Computed values

| compound | space group | system | functional | remark | result | experiment |
|---|---|---|---|---|---|---|
| Ba2ZrTiO6 | Fm-3m | - | DD-RSH-CAM | - | calculated largest gap near E$_{F}$ 4.980 eV; calculated occupied-unoccupied gap 4.980 eV | Ba2ZrTiO6 (alloy, Pm-3m): band gap = 3.3 eV (diffuse reflectance) |
| InTe | C2/m | neutral Te vacancy (site 2 of 3), 36-atom cell | LDA | - | calculated largest gap near E$_{F}$ 0.481 eV; calculated occupied-unoccupied gap 0.481 eV | undoped InTe (I4/mcm): band gap = 0.22 eV (polycrystal, optical absorption) |
| monoclinic Al$_{5}$InAs$_{5}$Sb | Cm | neutral H$_\text{i}$, 36-atom cell | LDA | - | calculated largest gap near E$_{F}$ 0.799 eV; calculated occupied-unoccupied gap 0.000 eV | - |
| monoclinic NbTaK$_{2}$O$_{6}$ | Cm | neutral v$_\text{O}$ (site 2 of 4), 30-atom cell | PBEsol | - | calculated largest gap near E$_{F}$ 1.841 eV; calculated occupied-unoccupied gap 0.000 eV | undoped KTa0.5Nb0.5O3 (alloy): band gap = 3.6 eV |
| monoclinic In$_{8}$P$_{3}$As$_{5}$ | Cm | Hg$_\text{In}$ (site 6 of 6), 1 in 16 | HSE06 | - | calculated largest gap near E$_{F}$ 0.365 eV; calculated occupied-unoccupied gap 0.000 eV | - |
| Ruddlesden-Popper ZrBa$_{2}$O$_{4}$ | I4/mmm | - | B3LYP | - | calculated largest gap near E$_{F}$ 4.992 eV; calculated occupied-unoccupied gap 4.992 eV | - |
| Rb2NaCrCl6 | Fm-3m | - | HSE06 | - | calculated largest gap near E$_{F}$ 3.881 eV; calculated occupied-unoccupied gap 3.881 eV; largest on-site spin moment 2.920 μ_B | - |
| Na2B2Se7 | P-1 | - | HSE06 | - | calculated largest gap near E$_{F}$ 2.555 eV; calculated occupied-unoccupied gap 2.555 eV | - |
| triclinic Ag$_{2}$BaSiSTe$_{3}$ | P1 | neutral S$_\text{Si}$, 32-atom cell | DSH | - | calculated largest gap near E$_{F}$ 0.972 eV; calculated occupied-unoccupied gap 0.972 eV | - |
| stannite-type SnCdCu$_{2}$Te$_{4}$ | - | - | HSE06 | doubtful | calculated largest gap near E$_{F}$ 0.686 eV | - |
| tetragonal Ga$_{4}$BP$_{5}$ | I-4m2 | Ge$_\text{P}$ (site 2 of 3), 1 in 25 | r2SCAN | - | calculated largest gap near E$_{F}$ 0.730 eV; calculated occupied-unoccupied gap 0.000 eV | - |
| monoclinic InNa$_{3}$P$_{2}$O$_{8}$ | C2/m | - | GW (G0W0@r2SCAN) | - | calculated largest gap near E$_{F}$ 6.368 eV; calculated occupied-unoccupied gap 6.368 eV | - |
| rhombohedral WMg$_{3}$O$_{6}$ | R-3 | S$_\text{O}$ (site 1 of 2), 8.33% S | r2SCAN | - | calculated largest gap near E$_{F}$ 2.831 eV; calculated occupied-unoccupied gap 2.831 eV | - |
| tetragonal Al$_{2}$ZnGeN$_{4}$ | I-42m | Si$_\text{Ge}$, 1 in 5 | HSE06 | - | calculated largest gap near E$_{F}$ 4.433 eV; calculated occupied-unoccupied gap 4.433 eV | - |
| triclinic Al$_{3}$Ga$_{4}$As$_{7}$ | P1 | Pb$_\text{Al}$ (site 2 of 2), 1 in 6 | PBEsol | doubtful: the moment doesn't fit the electron count, so bands are partly filled on this k-mesh | calculated largest gap near E$_{F}$ 0.451 eV; calculated occupied-unoccupied gap 0.000 eV | - |
| orthorhombic Zn$_{2}$CdS$_{3}$ | Imm2 | In$_\text{Cd}$, 1 in 5 | mTASK | - | calculated largest gap near E$_{F}$ 2.743 eV; calculated occupied-unoccupied gap 0.000 eV | - |